{"formula": "Cu5AgNi", "sg": "R3m", "case": "biaxially strained by -1% in the (0001) plane", "xc": "hybrid DFT (HSE06)", "DOS within ~0.2 eV of E_F [states/eV per atom]": 0.317, "strain energy per atom [meV atom⁻¹]": 2.079, "average in-plane stress (tensile positive) [GPa]": -2.774}
{"formula": "FeIr2Ge", "sg": "Fm-3m", "xc": "DFT (r2SCAN)", "DOS within ~0.2 eV of E_F [states/eV per atom]": 1.025, "mean Fermi velocity ⟨v_F⟩ [10⁵ m/s]": 2.958, "spin polarization P close to the Fermi level [%]": -39.80, "largest local spin magnetic moment μ_spin [μ_B]": 3.242}
{"formula": "AlMn2B2 MAB phase", "case": "biaxially strained by +3% in the (001) plane", "xc": "PBEsol+SOC", "DOS within ~0.2 eV of E_F [states/eV per atom]": 0.574, "largest local spin magnetic moment μ_spin [μ_B]": 0.570, "max. abs. orbital moment on a single atom [μ_B]": 0.004, "experimental value": "unstrained AlMn2B2 (Cmmm): ordered moment 0.71 μB (for Mn, 1.6 K, neutron powder diffraction)"}
{"formula": "A15 AuTa3", "case": "uniaxially strained by +1.2% along [110]", "xc": "DFT (PBEsol)", "DOS within ~0.2 eV of E_F [states/eV per atom]": 1.456, "strain energy per atom [meV atom⁻¹]": 0.777, "uniaxial tensile stress (negative in compression) [GPa]": 1.572}
{"formula": "TiMo5", "sg": "Cmmm", "case": "on the lattice of VMo5", "xc": "LDA (VWN)", "DOS within ~0.2 eV of E_F [states/eV per atom]": 0.473}
{"formula": "EuCo4As3", "sg": "P4/mmm", "case": "on the lattice of EuCo4P3", "xc": "DFT (r2SCAN)", "DOS within ~0.2 eV of E_F [states/eV per atom]": 0.459, "spin polarization P close to the Fermi level [%]": 8.16, "largest local spin magnetic moment μ_spin [μ_B]": 6.448}
{"formula": "AgScY", "sg": "I4mm", "xc": "HSEsol", "DOS within ~0.2 eV of E_F [states/eV per atom]": 0.802, "mean Fermi velocity ⟨v_F⟩ [10⁵ m/s]": 2.992}
{"formula": "cubic Laves phase Cr2Ti", "case": "uniaxially strained by +1% along [111]", "xc": "SCAN", "DOS within ~0.2 eV of E_F [states/eV per atom]": 0.502}
{"formula": "Ti2ZnGa5", "sg": "Cmmm", "xc": "DFT (r2SCAN)", "DOS within ~0.2 eV of E_F [states/eV per atom]": 0.532, "Voigt–Reuss–Hill shear modulus [GPa]": 79.21, "E_VRH [GPa]": 192.4, "Poisson's ratio from the Hill-averaged bulk and shear moduli": 0.214, "speed of sound (longitudinal, polycrystalline) [km/s]": 5.630, "transverse elastic wave velocity in the polycrystal [km/s]": 3.395}
{"formula": "NiPtCoMn", "sg": "Pmmm", "case": "biaxially strained by -1.5% in the (001) plane", "xc": "optB86b-vdW", "DOS within ~0.2 eV of E_F [states/eV per atom]": 1.133, "mean Fermi velocity ⟨v_F⟩ [10⁵ m/s]": 2.679, "spin polarization P close to the Fermi level [%]": 35.36, "largest local spin magnetic moment μ_spin [μ_B]": 2.849, "strain energy per atom [meV atom⁻¹]": 5.967, "average in-plane stress (tensile positive) [GPa]": -5.212}
{"formula": "RhNi3Cu4", "sg": "I4/mmm", "case": "at 15 GPa", "xc": "DFT (r2SCAN)", "DOS within ~0.2 eV of E_F [states/eV per atom]": 1.111, "spin polarization P close to the Fermi level [%]": -64.71, "largest local spin magnetic moment μ_spin [μ_B]": 0.549}
{"formula": "Al4PtCoRh2", "sg": "R-3m", "case": "biaxially strained by -1% in the (0001) plane", "xc": "DFT-LDA", "DOS within ~0.2 eV of E_F [states/eV per atom]": 0.622, "spin polarization P close to the Fermi level [%]": 8.04, "largest local spin magnetic moment μ_spin [μ_B]": 0.385}
{"formula": "Cs2Cd2PBi", "sg": "P4mm", "case": "on the lattice of Cs2Cd2AsBi", "xc": "TM", "DOS within ~0.2 eV of E_F [states/eV per atom]": 0.078}
{"formula": "MnPd3Ni4", "sg": "Immm", "case": "on the lattice of MnPd3Cu4", "xc": "DFT (PBEsol)", "DOS within ~0.2 eV of E_F [states/eV per atom]": 1.233, "spin polarization P close to the Fermi level [%]": -69.71, "largest local spin magnetic moment μ_spin [μ_B]": 3.741}
{"formula": "L21 InAu2Ti", "xc": "DFT (r2SCAN)", "remark": "doubtful: the average over energy may be far from the value at the Fermi level itself, and can even change the other way", "DOS within ~0.2 eV of E_F [states/eV per atom]": 0.512}
{"formula": "Ni7Ge", "sg": "Fm-3m", "xc": "LAK", "DOS within ~0.2 eV of E_F [states/eV per atom]": 0.832, "spin polarization P close to the Fermi level [%]": -60.14, "largest local spin magnetic moment μ_spin [μ_B]": 0.908}
{"formula": "Sc4SiSe3", "sg": "I4/mmm", "case": "uniaxially strained by -1% along [100]", "xc": "DFT (PBEsol)", "DOS within ~0.2 eV of E_F [states/eV per atom]": 0.400, "strain energy per atom [meV atom⁻¹]": 1.310, "uniaxial tensile stress (negative in compression) [GPa]": -2.228}
{"formula": "Pt6TiHg", "sg": "P4/mmm", "xc": "hybrid DFT (HSE06)", "DOS within ~0.2 eV of E_F [states/eV per atom]": 0.485}
{"formula": "Al3Co2Mg", "sg": "P4/mmm", "xc": "DFT-LDA", "DOS within ~0.2 eV of E_F [states/eV per atom]": 0.495}
{"formula": "Sr2MnO3", "sg": "Immm", "xc": "PBEsol+U+SOC", "DOS within ~0.2 eV of E_F [states/eV per atom]": 0.110, "largest local spin magnetic moment μ_spin [μ_B]": 3.703, "max. abs. orbital moment on a single atom [μ_B]": 0.005}
{"formula": "Al4CuAg3", "sg": "P4/mmm", "xc": "DFT-LDA", "DOS within ~0.2 eV of E_F [states/eV per atom]": 0.357}
{"formula": "Sn3ScMg2", "sg": "Cmmm", "case": "(100) face, 6.7 Å thick layer", "xc": "DFT (r2SCAN)", "remark": "doubtful", "DOS within ~0.2 eV of E_F [states/eV per atom]": 0.595}
{"formula": "HfTaSnS6", "sg": "P3m1", "xc": "rev-vdW-DF2", "DOS within ~0.2 eV of E_F [states/eV per atom]": 0.268}
{"formula": "Ir4YSr", "sg": "F-43m", "case": "fixed CaYIr4 cell", "xc": "DFT (PBEsol)", "DOS within ~0.2 eV of E_F [states/eV per atom]": 0.914, "ħω_p (directional average) [eV]": 3.408, "direction-averaged resistivity scaling figure of merit (ρ_0λ) [10⁻¹⁶ Ω m²]": 12.51}
{"formula": "RhLiSi2", "sg": "P21/m", "xc": "DFT (PBEsol)", "DOS within ~0.2 eV of E_F [states/eV per atom]": 0.281}
{"formula": "MgSr", "sg": "Pm-3m", "xc": "TM", "DOS within ~0.2 eV of E_F [states/eV per atom]": 0.918, "mean Fermi velocity ⟨v_F⟩ [10⁵ m/s]": 4.772}
{"formula": "La2SbSe", "sg": "R-3m", "case": "(11-20) face, 8.9 Å thick layer", "xc": "r2SCAN+SOC", "DOS within ~0.2 eV of E_F [states/eV per atom]": 0.522}
{"formula": "Ir3AgNiRh", "sg": "Amm2", "xc": "DFT (r2SCAN)", "DOS within ~0.2 eV of E_F [states/eV per atom]": 1.303}
{"formula": "SnNbS2Se2", "sg": "R3m", "case": "P = 3 GPa", "xc": "DFT-LDA", "DOS within ~0.2 eV of E_F [states/eV per atom]": 0.668}
{"formula": "AlTa2HfC4", "sg": "Pmmm", "xc": "LAK", "DOS within ~0.2 eV of E_F [states/eV per atom]": 0.175}
{"formula": "MnP-type ZrTe", "case": "sheared by +1.5% between the [010] and [001] axes", "xc": "OFR2", "DOS within ~0.2 eV of E_F [states/eV per atom]": 0.407, "strain energy per atom [meV atom⁻¹]": 0.837, "σ_shear [GPa]": 0.739}
{"formula": "alpha′-InAg3", "sg": "Pm-3m", "case": "sheared by +1.8% between the [110] and [001] axes", "xc": "WC", "DOS within ~0.2 eV of E_F [states/eV per atom]": 0.296, "mean Fermi velocity ⟨v_F⟩ [10⁵ m/s]": 12.18, "strain energy per atom [meV atom⁻¹]": -0.008, "σ_shear [GPa]": 0.382}